DFT results

Calculations on tetragonal LaLuCu₂O₂S₂ (P4mm) with HSE06 yield a formation energy of -2.17 eV/atom.

Calculations on tetragonal Fr₃PaSe₈ (I-42m) with r2SCAN+rVV10 yield a formation energy of -1.11 eV/atom.

Calculations on eta-AuSn₄ (Ccce) with PET-MAD (a learned potential that was trained on r2SCAN), at its own relaxed structure and not DFT's yield a formation energy of 0.03 eV/atom. Experiment gives AuSn4 (Aea2) a formation enthalpy of -39.5 kJ/mol (by solution calorimetry).

With PBEsol, we obtain for tetragonal Nb₅W₄Cr (P4/mmm) a formation energy of -0.01 eV/atom.

Calculations on monoclinic GdY₃Au₄ (Pm) with r2SCAN yield a formation energy of -0.93 eV/atom.

With r2SCAN, we obtain for monoclinic CuPuF₅ (C2/c) a formation energy of -3.11 eV/atom.

Calculations on Al5As4Sb (Imm2) with LDA (remark: doubtful: it includes the strain energy of another functional's geometry) yield a formation energy of -0.41 eV/atom.

With r2SCAN0, we obtain for AlB2-type chromium diboride a formation energy of -0.23 eV/atom. Experiment gives it a formation enthalpy of -130 kJ/mol, or -0.449 eV/atom (298 K).

With r2SCAN, we obtain for monoclinic Li₂In₂GeS₆ (Cc) a formation energy of -0.93 eV/atom.

Calculations on trigonal MgZn₅Se₂Te₄ (P3m1) with SCAN (remark: doubtful: it includes the strain energy of another functional's geometry) yield a formation energy of -0.62 eV/atom.

Calculations on Y10Ge3Bi3 (P-62m) with r2SCAN yield a formation energy of -0.86 eV/atom.

Calculations on rhombohedral Ni₂PdSn₄ (R-3m) with r2SCAN yield a formation energy of -0.26 eV/atom.

Calculations on MgAl10O16 (R3m) with r2SCAN+rVV10 yield a formation energy of -3.32 eV/atom.

Calculations on trigonal Mg₂CdO₃ (P-3m1) with r2SCAN yield a formation energy of -2.36 eV/atom.

With r2SCAN+rVV10, we obtain for triclinic ZnGa₂Te₃Se (P1) a formation energy of -0.51 eV/atom.

Calculations on cubic WMoN₄ (Pm-3n) (nonmagnetic calculation) with r2SCAN yield a formation energy of -0.20 eV/atom.